{"formula": "AsOBr", "sg": "C2, no. 5", "xc": "r2SCAN+rVV10", "elastic constant (C44) [GPa]": 10.9, "elastic constant (C55) [GPa]": 10.7, "elastic constant (C66) [GPa]": 2.9, "elastic constant (C15) [GPa]": -6.3, "elastic constant (C25) [GPa]": -0.3, "elastic constant (C35) [GPa]": -6.5}
{"formula": "ordered Cs1.5Rb0.5AuAs", "sg": "Pm, no. 6", "xc": "r2SCAN+rVV10", "field gradient Vzz (Rb) [×10²¹ V/m²]": -2.01, "field gradient's asymmetry (Rb)": 0.57, "quadrupole coupling size (Rb) [MHz]": 6.50, "highest NQR line (Rb) [MHz]": 3.42}
{"formula": "lutetium cobalt carbide LuCoC2", "sg": "Amm2, no. 38", "xc": "optB86b-vdW", "net moment [μB per atom]": 0.0}
{"formula": "Ga4N3P", "sg": "P3m1, no. 156", "xc": "LDA", "density of states within about 0.2 eV of the Fermi level [states/eV per atom]": 0.057}
{"formula": "Y4ScAl5 intermetallic", "sg": "P4/mmm, no. 123", "xc": "r²SCAN", "states at the Fermi level per eV per atom of its element (Y 4d)": 0.42, "states at the Fermi level per eV per atom of its element (Sc 3d)": 0.54, "states at the Fermi level per eV per atom of its element (Al 3p)": 0.13}
{"formula": "lithium neodymium antimonide Li3NdSb2", "sg": "P-3m1, no. 164", "case": "p-type transport", "xc": "HSE06", "Seebeck coefficient at 300 K (doping 1e+18 per cm³) [μV/K]": 40, "Seebeck coefficient at 300 K (doping 1e+19 per cm³) [μV/K]": 154, "Seebeck coefficient at 300 K (doping 1e+20 per cm³) [μV/K]": 50}
{"formula": "manganese gold bromide MnAuBr6", "sg": "C2/m, no. 12", "xc": "HSE06", "sizes of the largest moments within atomic spheres (Mn) [μB]": 3.96}
{"formula": "strontium manganese phosphide SrMn3P2", "sg": "C2/m, no. 12", "xc": "r²SCAN", "net moment [μB per atom]": 0.0}
{"formula": "Al0.84Nb0.16Ox glass", "xc": "r2SCAN+rVV10", "remark": "a learned potential made the glass", "density [g/cm³]": 3.664, "Young's modulus [GPa]": 158.045, "mean coordination of the cations": 4.904, "mean bond length [Å]": 1.853, "formation energy [eV/atom]": -3.149}
{"formula": "potassium azide", "sg": "R-3m, no. 166", "xc": "PET-OMat-S (machine-learned potential)", "lowest optical phonon at the zone centre (negative if imaginary) [cm⁻¹]": 124.0}
{"formula": "C2/m Ni3Sn4(001) on Pn-3m SiC2N4(100), fit 2", "xc": "r2SCAN+rVV10", "remark": "this method failed a lab check: work of separation", "work of separation [J/m²]": 1.06}
{"formula": "A-type yttrium(III) oxide", "case": "at 300 K", "xc": "r²SCAN", "frequency below which heat is carried (50%) [cm-1]": 87, "frequency below which heat is carried (90%) [cm-1]": 323}
{"formula": "Pd4PtAu4 intermetallic", "sg": "I4/mmm, no. 139", "xc": "r²SCAN", "interband ε2 (0.5 eV)": 54, "interband ε2 (0.75 eV)": 46, "interband ε2 (1 eV)": 38, "interband ε2 (1.25 eV)": 29, "interband ε2 (1.5 eV)": 23, "interband ε2 (2 eV)": 16}
{"formula": "α-ThSi2-type LaSi2", "sg": "I41/amd", "xc": "isotropic Eliashberg theory in r2SCAN", "superconducting temperature by isotropic Eliashberg theory [K]": 1.9, "experiment": "superconducting temperature = 2.3 K (from the heat capacity)"}
{"formula": "potassium lanthanum fluoride K3LaF6", "sg": "C2/m, no. 12", "case": "(010) face, 13.3 Å film", "xc": "r²SCAN", "surface energy [J/m²]": 0.2}
{"formula": "ordered K2AuSb0.5P0.5", "sg": "Amm2, no. 38", "xc": "r2SCAN+rVV10", "field gradient Vzz (Sb) [×10²¹ V/m²]": -14.2, "field gradient's asymmetry (Sb)": 0.14, "quadrupole coupling size (Sb) [MHz]": 187, "highest NQR line (Sb) [MHz]": 55.7, "field gradient Vzz (P) [×10²¹ V/m²]": -3.58, "field gradient's asymmetry (P)": 0.17}
{"formula": "CuNiFeF6", "sg": "P42nm", "xc": "r2SCAN+U", "rms displacement at 298 K (F, c) [Å]": 0.103, "rms displacement at 298 K (F, perpendicular to c) [Å]": 0.116}
{"formula": "gadolinium nickel silicide Gd3Ni6Si2", "sg": "Im-3m, no. 229", "xc": "r²SCAN", "density [g/cm³]": 8.69, "energy above competing phases [meV/atom]": -3, "cohesive energy [eV/atom]": 5.07, "states at Fermi level [per eV per atom]": 0.32}
{"formula": "Ni1.167Zn1.833V2O8", "sg": "Cmce, no. 64", "case": "disordered solid solution", "xc": "r2SCAN+U", "mixing energy [meV/atom]": 0.4, "interaction parameter [eV per shared site]": 0.007, "density [g/cm³]": 4.89, "volume above Vegard's law [%]": -0.1}
{"formula": "Cr2CaSr4O6S2", "sg": "P-4m2, no. 115", "xc": "r²SCAN", "mean Bader charge (Sr) [e]": 1.57, "mean Bader charge (Ca) [e]": 1.47, "mean Bader charge (Cr) [e]": 1.75, "mean Bader charge (O) [e]": -1.37, "mean Bader charge (S) [e]": -1.50}
{"formula": "V2Ir2Ge9", "sg": "Imm2", "case": "temperature: 300", "xc": "r²SCAN", "mean lattice thermal conductivity with one isotope of each element at 300 K by the Boltzmann equation in r2SCAN [W/(m K)]": 13.70, "share of the heat-carrying phonons' scattering that is by four-phonon collisions at 300 K by the Boltzmann equation in r2SCAN [%]": 4.9, "free path beyond which half of the heat is carried at 300 K by the Boltzmann equation in r2SCAN [nm]": 125.4, "rise in the lattice thermal conductivity in r2SCAN at 300 K with one isotope of each element [%]": 6.0}
{"formula": "calcium thiocyanate", "sg": "C2/c, no. 15", "case": "v_{Ca}", "xc": "r2SCAN with HSE06 band edges", "zero phonon line (electron capture at charge -1) [eV]": 2.86, "relaxation energy (electron capture at charge -1) [eV]": 0.85, "mean phonon energy (electron capture at charge -1) [meV]": 57, "classical barrier to nonradiative capture (electron capture at charge -1) [eV]": 1.20, "emission peak if radiative (electron capture at charge -1) [eV]": 2.02, "emission width at 300 K (electron capture at charge -1) [eV]": 0.58}
{"formula": "Ca2Bi2O5", "sg": "P-1", "case": "electrons", "xc": "r2SCAN + SOC", "Seebeck coefficient at 900 K (doping 1e+18 per cm³) [μV/K]": -695, "Seebeck coefficient at 900 K (doping 1e+19 per cm³) [μV/K]": -497, "Seebeck coefficient at 900 K (doping 1e+20 per cm³) [μV/K]": -297, "Seebeck coefficient at 900 K (doping 1e+21 per cm³) [μV/K]": -94}
{"formula": "manganese nitride Mn3N", "sg": "P6322, no. 182", "case": "(11-21) face", "xc": "r²SCAN", "adsorption energy of H by r2SCAN [eV]": -0.74, "adsorption energy of N by r2SCAN [eV]": -1.72, "adsorption energy of H less that of N by r2SCAN [eV]": 0.98}
{"formula": "mercury cadmium sulfide HgCd2S3", "sg": "Cc, no. 9", "xc": "r2SCAN and r2SCAN+rVV10", "remark": "signs depend on the cell's orientation", "Pockels coefficient (r42) [pm/V]": -3.65, "Pockels coefficient (r13) [pm/V]": -3.53, "Pockels coefficient (r31) [pm/V]": -0.46, "Pockels coefficient (r53) [pm/V]": 0.15}
{"formula": "francium molybdenum sulfide Fr3MoS4", "sg": "Pmmn, no. 59", "xc": "r2SCAN+rVV10", "resistivity times mean free path along worst axis [×10⁻¹⁶ Ω m²]": 438, "spin polarisation of current [%]": 100}
{"formula": "gallium antimonate", "sg": "Cmmm, no. 65", "case": "electrons as charge carriers", "xc": "HSE06 + SOC", "Seebeck coefficient at 900 K (doping 1e+18 per cm³) [μV/K]": -462, "Seebeck coefficient at 900 K (doping 1e+19 per cm³) [μV/K]": -268, "Seebeck coefficient at 900 K (doping 1e+20 per cm³) [μV/K]": -104}
{"formula": "Y3Mg3Ag2Zn", "sg": "P-62m", "xc": "r²SCAN", "colour CIELAB (L*)": 84, "colour CIELAB (a*)": 1, "colour CIELAB (b*)": 1, "colour CIELAB (C*)": 2}
{"formula": "dibismuth trimolybdenum dodecaoxide", "sg": "Pbcn, no. 60", "xc": "derived from HSE06, and from the study of self-trapping (r2SCAN, with the carrier's self-interaction removed), with any spin-orbit correction", "theoretical band gap, with any spin-orbit shift, less the depth of the self-trapped electron's level [eV]": 1.58}
{"formula": "lithium hexafluorostannate", "sg": "P42/mnm, no. 136", "xc": "r²SCAN", "isochoric specific heat at 298 K [J/(g K)]": 0.746}
{"formula": "MnKF2Cl2", "sg": "P4/mmm, no. 123", "xc": "r2SCAN+SOC", "density of states within about 0.2 eV of the Fermi level [states/eV per atom]": 0.135, "largest spin moment on one atom [μB]": 3.854, "largest orbital moment on one atom, in size [μB]": 0.015}
{"formula": "hafnium zirconium indium boride HfZr2InB", "sg": "P4/mmm, no. 123", "xc": "r²SCAN", "states at Fermi level with spin-orbit coupling [per eV per atom]": 0.52}